Computed values

formula, symmetry, case, method, remark, result, observed
Sc4N2Se3, C2/m, -, r2SCAN meta-GGA, without LO-TO splitting, highest phonon wavenumber at q = 0 (without LO–TO splitting) 719 cm-1, -
P-6m2 TaN(11-20) on Imma BaAg2(011), -, -, r2SCAN+rVV10, -, work of separation 1.70 J/m^2; shortest nearest-neighbour distance across the interface 2.78 angstrom; ΔΦ (TaN relative to BaAg2) 2.29 eV, -
K2Cu3P4O12F4, P21/c, -, r2SCAN meta-GGA, -, electron band mass 7.90 m_0, -
NbS3-I, -, -, r2SCAN+rVV10 and r2SCAN, -, band center of the strongest IR absorption 323 cm-1; infrared intensity I_IR of the strongest IR-active phonon 79.2 km/mol; sum of infrared (IR) band intensities 391 km/mol; highest polar LO phonon frequency 581 cm-1, -
Cs2B12H12, Fm-3, -, r2SCAN meta-GGA, -, slope of E_g versus pressure 177 meV/GPa; theoretical volume deformation potential of the band gap a_V -1.89 eV; theoretical direct-gap volume deformation potential a_V -1.93 eV; B 10.7 GPa, -
PtAgAsO6, P-31c, -, r2SCAN meta-GGA, -, density of states at the Fermi level with spin-orbit coupling 0.31 per eV per atom, -
CdFeCs2C6N6, Fm-3m, -, HSE06+BSE, -, E_opt (first bright exciton) 4.883 eV; index of refraction n at a wavelength of 589 nm accounting for electron-hole attraction 1.774, -
VS2O8, C2/m, -, r2SCAN+U+rVV10, -, conduction-band density-of-states effective mass 7.5 m_0; electron effective density of states (Nc) at room temperature 5.2e+20 cm^-3; energy separation to the next conduction band of the same spin 0.60 eV; separation between the spin-up and spin-down conduction band minima 0.98 eV; m_h 22 m_0; m_dh* 20 m_0, -
Rb3PS4, Pnma, T = 300 K, r2SCAN+rVV10, -, wavenumber below which vibrational modes carry 50% of the heat current 28 cm-1; wavenumber below which vibrational modes carry 90% of the heat current 83 cm-1, -
Sc4AsSe3, Cmmm, -, HSE06 hybrid DFT, doubtful: it includes the strain energy of another functional's geometry, ΔE_f -1.8 eV/atom, -
GeNbP3O12, R3c, -, r2SCAN meta-GGA, -, P 3p electron count per atom (filled states) 1.0; mean energy of the filled phosphorus 3p states measured from the valence band edge -5.37 eV; O 2p electron count per atom (filled states) 5.0; mean energy of the filled oxygen 2p states measured from the valence band edge -3.01 eV, -
VInLiCl6, P-31c, -, HSE06 hybrid DFT, -, largest sphere-integrated V moment magnitude 2.49 μB, -
NiSiO3, C2/c, -, r2SCAN+U, -, magnetic moment per atom 0.0 μ_B/atom, -
CdSe, Fm-3m, under an applied pressure of 1 GPa, DFT (PBEsol), -, mean atomic volume 22 A^3/atom, CdSe (P63mc) at ambient pressure: volume = 28.05 Å³/atom (diffraction)
ScCu contact on β-Ga2O3(001), -, -, r2SCAN meta-GGA, -, interfacial energy σ -3.78 J/m^2, -
RuCr3Zr2, Cmcm, -, r2SCAN meta-GGA, -, Zr-site V_zz 2.70 ×10²¹ V/m²; asymmetry parameter of the electric field gradient at Zr 0.61; Zr NQCC (absolute value) 11.5 MHz; maximum zirconium nuclear quadrupole resonance (NQR) frequency 3.24 MHz; Ru-site V_zz 6.12 ×10²¹ V/m²; asymmetry parameter of the electric field gradient at Ru 0.57, -
α-W2HfO8, -, "fluorine at the oxygen position, site at 0.48 0.48 0.48, multiplicity 4, Wyckoff letter a", r2SCAN with HSE06 band edges, further charges may be stable, "spectral width of the emission at room temperature (h⁺ capture, initial q = 0) 0.68 eV", -
FeGd3O6, Cmc2_1, -, r2SCAN meta-GGA, -, bulk elastic modulus 143 GPa, -
CaBi2O4, C2/m, at 300 K, r2SCAN meta-GGA, -, "median group velocity of heat-carrying phonons along the direction of lowest thermal conductivity 1.5 km s⁻¹; median phonon lifetime (heat-carrying modes, minimum-κ direction) 19 ps", -
(10-10) In3PtPd2Zr3 surface, P-62m, "terminated by In over Pd and, on the other side, terminated by ZrPtIn over In", r2SCAN meta-GGA, -, surface energy averaged over both terminations 1.72 J/m^2; azimuthally averaged mean surface stress (tensile > 0) 2.1 N/m, -
HfMnBa2Se5, Cmc2_1, T = 600 K, r2SCAN+rVV10, -, median speed of heat-carrying phonons along the highest-κ direction 1.4 km s⁻¹; κ-weighted median phonon lifetime for transport along the most conductive direction 4.1 ps, -
Zr4Sc5, I4/mmm, -, r2SCAN meta-GGA, -, number of electrons outside the atoms per formula unit 0.31, -
film of Ca2Ge(001) [Pnma] on Nd2O2Te(101) [I4/mmm], -, -, r2SCAN+rVV10 with HSE06 band edges, 4f levels left out, valence-band edge of Ca2Ge above that of Nd2O2Te 1.89 eV; conduction-band edge of Ca2Ge above that of Nd2O2Te 0.41 eV, -
In2NiEu, Cmcm, -, r2SCAN meta-GGA, -, Eu-site V_zz 8.44 ×10²¹ V/m²; asymmetry parameter of the electric field gradient at Eu 0.58; Eu NQCC (absolute value) 184 MHz; maximum europium nuclear quadrupole resonance (NQR) frequency 52.3 MHz; Ni-site V_zz -2.44 ×10²¹ V/m²; asymmetry parameter of the electric field gradient at Ni 0.60, -